KSbS2 (001) surface [#15], S termination above KSb | r2SCAN+rVV10 | empty surface states below conduction bottom: 0.21 eV | tensile surface stress averaged over directions: 0.2 N/m
VCoB3 [#63] | r2SCAN meta-GGA | mean on site force constant (V): 289 N/m | mean on site force constant (Co): 252 N/m | mean on site force constant (B): 286 N/m
CaYAsS [#160] | GGA-PBEsol (remark: doubtful: the gap is so narrow that the bands may be crossed or inverted) | theoretical band gap: 0.1 eV
Y2CuGe [Amm2] | r2SCAN meta-GGA | elastic constant (C44): 43.7 GPa | elastic constant (C55): 59.1 GPa | elastic constant (C66): 66.4 GPa
Mg3InGa7 [#63] | r2SCAN meta-GGA | unscreened plasma energy of free electrons: 4.64 eV | least unscreened plasma energy over polarisations: 3.47 eV | lowest plasmon: 13.07 eV | plasmonic quality −ε1/ε2 at 633 nm: 0.63 | sunlight absorbed by an opaque piece: 24 % | daylight through a 10 nm film: 11 %
YRu2Ge2 (103) surface [#139], slab: large | RPBE | adsorption energy of O by RPBE: -0.823 eV
V4SiSe8 [F-43m] | GGA-PBEsol | density of states within about 0.4 eV of the Fermi level: 0.494 states/eV per atom | spin polarisation near the Fermi level: -9.44 % | largest spin moment on one atom: 0.937 μB
Fe3B2 (100) surface [#127], half a layer of Fe termination above B | r2SCAN meta-GGA | work function: 4.3 eV
orthorhombic GeS [Pnma], (100) surface | r2SCAN+rVV10 | surface ionization energy: 5.1 eV [measured: GeS (orthorhombic (GeS-type, Pnma)): surface ionisation energy = 5.7 eV (photoemission)]
CsLiHgCl4 [P21/m] | r2SCAN+rVV10 | energy above hull: 63 meV/atom | cohesive energy: 2.82 eV/atom | density: 4.04 g/cm³ | formation energy with spin-orbit coupling: -1.617 eV/atom
Sr2PdAuN [#123] | r2SCAN meta-GGA | mean Bader basin volume (Sr): 18.5 Å³ | mean Bader basin volume (Pd): 24.3 Å³ | mean Bader basin volume (Au): 35.7 Å³ | mean Bader basin volume (N): 13.8 Å³
EuBi2S4 [#62] | r2SCAN meta-GGA | mean Bader basin volume (Eu): 20.0 Å³ | mean Bader basin volume (Bi): 22.1 Å³ | mean Bader basin volume (S): 27.3 Å³
Lu3ScO6 [#148], at 300 K | r2SCAN meta-GGA | lattice thermal conductivity within one 100 nm grain (a): 6.1 W/(m K) | lattice thermal conductivity within one 100 nm grain (b): 6.1 W/(m K) | lattice thermal conductivity within one 100 nm grain (c): 5.2 W/(m K)
Na2PtC6N6 [#162], +1% biaxial strain in the (0001) plane | HSE06+BSE | energy of the lowest bright exciton: 5.418 eV | refractive index at 589 nm with excitons: 1.696 [measured: unstrained Na2PtC6N6 (phase not stated): refractive index = 1.549 (single crystal, least principal value)]
SrTiIrIn [#216] | GGA-PBEsol | hole mass (harmonic mean over directions): 0.446 m_e
TlTmTe2 [R-3m], at 300 K | r2SCAN+rVV10 | lattice thermal conductivity: 1.3 W/(m K) | isotopically pure lattice thermal conductivity: 1.3 W/(m K) | lattice thermal conductivity in 100 nm grains: 1.0 W/(m K) | lattice thermal diffusivity: 1.1 mm²/s | isochoric heat capacity: 1.23 MJ/(m³ K) | heat capacity weighted anharmonic linewidth percent of frequency: 3.0